Task: estimate the HSE result for rhombohedral BaIn2P2 [R-3m].
Answer: computed VBM–CBM gap 0.70 eV

Q: What does r²SCAN give for Th4Ge3N2 [C2/m]?
A: The average partial charge on thorium by Bader partitioning is 1.99 e, the average partial charge on germanium by Bader partitioning is -1.50 e and the average partial charge on nitrogen by Bader partitioning is -1.72 e.

Q: What does r2SCAN with HSE06 band edges give for a vacancy on the oxygen sublattice in monoclinic CaMgSi2O6 [C2/c] (8f site at (0.13, 0.1, 0.69)) (remark: further charges may be stable)?
A: The photoluminescence linewidth at 300 K for recombination of a valence-band hole with the defect in charge state 0 is 0.89 eV.

Task: estimate the HSE result for the (101) facet of tetragonal Nb5IrRh4 [P4/mmm] (11.2 Å slab).
Answer: electron work function 4.02 eV

Task: estimate the r²SCAN result for tetragonal AuSb2O6 [P4_2/mnm] (remark: has imaginary modes; without LO-TO splitting).
Answer: ω_max(Γ) 759 cm⁻¹

Q: What does r2SCAN+rVV10 give for Tl2Hg3Br8 [C2/m]?
A: The barycentre of the filled part of the Br 4p band referenced to the valence band edge Ev is -1.61 eV.

Q: What does r²SCAN give for hexagonal InTi3N3 [P6_3/mmc]?
A: The calculated density is 6.29 g/cm3, the decomposition energy ΔEd (compound minus competing phases) is 296 meV/atom, the cohesion energy is 5.77 eV per atom and the N(EF) is 0.44 per eV per atom.

Task: estimate the BEEF-vdW result for cubic IrCo2 [Fd-3m].
Answer: bulk modulus B 231 GPa

Task: estimate the PET-OMat-S (machine-learned potential) result for Os4Pt5 [I4/mmm].
Answer: E_f 0.06 eV per atom

Q: What does r2SCAN+rVV10 give for the (11-23) facet of rhombohedral CdGa4As4S [R3m] (remark: may be polar)?
A: The E_surf is 0.95 J/m2.

Task: estimate the r²SCAN result for tetragonal BaAu2GaSn [P4/nmm].
Answer: calculated density 9.75 g/cm3

Q: What does r²SCAN give for tetragonal LiSrCuO2 [P4_122]?
A: The calculated density is 4.45 g/cm3, the decomposition energy ΔEd (compound minus competing phases) is 106 meV/atom and the cohesion energy is 4.47 eV per atom.

In experiments on unstrained RhPdO2 (R-3m), c = 18.101 Å (single crystal, 295 K, single-crystal X-ray diffraction).
Q: What does r²SCAN give for delafossite RhPdO2 (-3% [11-20] uniaxial strain)?
A: The lattice constant c is 18.21 Å, the calculated density is 8.426 g/cm3, the average nearest-neighbor distance is 2.004 Å, the minimum distance from O to its nearest neighbors is 1.999 Å, the first-shell O bond distance (max.) is 2.029 Å and the strain averaged over the two transverse directions is 0.924 %.

Q: What does r²SCAN give for tetragonal MgAg2Au9 [P4/mmm]?
A: The ħω_p (intraband, unscreened) is 7.52 eV, the smallest eigenvalue of the unscreened plasma frequency tensor is 7.24 eV, the plasmonic FOM (−Re ε/Im ε) at 633 nm is 4.2, the αs (opaque sample) is 19 %, the visible transmittance T_vis at a film thickness of 10 nm is 58 % and the energy width ΔE of the hyperbolic window is 0.00 eV.

Task: estimate the r2SCAN+SOC result for CuNiSbS3 [P212121] (remark: The undoped crystal's own electrons and holes change the coefficient by 10 μV/K or more up to 10¹⁹ per cm³ at 600 K and up to 10²⁰ at 900 K, and the second set's often at heavier doping and lower temperature too. Those values hang on the gap, and on giving electrons and holes the same relaxation time. r2SCAN usually makes a gap too narrow).
Answer: relaxation-time-normalized electrical conductivity of the undoped crystal parallel to the c axis at 300 K 0.00028 ×10¹⁸ per Ω m s, relaxation-time-normalized electrical conductivity of the undoped crystal parallel to the c axis at 600 K 0.11 ×10¹⁸ per Ω m s and relaxation-time-normalized electrical conductivity of the undoped crystal parallel to the c axis at 900 K 0.97 ×10¹⁸ per Ω m s

Q: What does r²SCAN give for monoclinic TaVGe4 [C2/m]?
A: The avg. Im ε_inter for λ from 800 to 2500 nm is 26.